compound & symmetry & system & functional & result & experiment \\
\hline
CuScHfS₄ & Imma, orthorhombic & Mg substitutional on Sc, in the growth regime where the defect forms most readily & r2SCAN with HSE06 band edges & energy of formation for net charge 0 with the electron chemical potential at the VBM 0.77 eV; energy of formation for net charge -1 with the electron chemical potential at the VBM 0.78 eV & - \\
UCo₄B₄ & P4₂/nmc, tetragonal & - & r2SCAN & V/N 9.8 Å³/atom & volume 10.16 Å³/atom (diffraction) \\
In₂Ga₂AlP₅ & Imm2, orthorhombic & - & PBEsol & mean clamped-ion dielectric constant 10.37; long-wavelength refractive index n_∞ averaged over polarisation directions 3.220 & - \\
Zn0.9375Mg0.0625S0.5625Se0.4375/MgS0.4375Se0.5625 on GaAs(001) & - & - & HSE06 + spin-orbit coupling & barrier height for electrons going from Zn₀.₉₃₇₅Mg₀.₀₆₂₅S₀.₅₆₂₅Se₀.₄₃₇₅ to MgS₀.₄₃₇₅Se₀.₅₆₂₅ 0.374 eV; barrier height for holes going from Zn₀.₉₃₇₅Mg₀.₀₆₂₅S₀.₅₆₂₅Se₀.₄₃₇₅ to MgS₀.₄₃₇₅Se₀.₅₆₂₅ 0.665 eV; calculated bandgap of Zn₀.₉₃₇₅Mg₀.₀₆₂₅S₀.₅₆₂₅Se₀.₄₃₇₅ 2.685 eV; calculated bandgap of MgS₀.₄₃₇₅Se₀.₅₆₂₅ 3.724 eV & - \\